Q: What does PBEsol ΔSCF, scaled to measurement give for Sc2GdRb3O6 [C2/m]?
A: The estimated E_abs (Ce³⁺, lowest 4f→5d) is 2.06 eV.

Q: What does r2SCAN+U ΔSCF, scaled to measurement give for Al2Mg2Ba2Li2GeSiN8 [P-4]?
A: The estimated E_abs (Ce³⁺, lowest 4f→5d) is 1.77 eV.

Q: What does r2SCAN+U ΔSCF, scaled to measurement give for HfSrRb2O4 [P2/c]?
A: The estimated E_abs (Ce³⁺, lowest 4f→5d) is 2.36 eV.

Task: estimate the PBEsol ΔSCF, scaled to measurement result for LaSI [Pbca].
Answer: estimated E_abs (Ce³⁺, lowest 4f→5d) 3.27 eV

Task: estimate the r2SCAN+U ΔSCF, scaled to measurement result for CaAl2SiO6 [C2].
Answer: estimated E_abs (Ce³⁺, lowest 4f→5d) 3.57 eV

Task: estimate the r2SCAN+U ΔSCF, scaled to measurement result for Ba3H5I [P-6m2].
Answer: estimated E_abs (Ce³⁺, lowest 4f→5d) 2.71 eV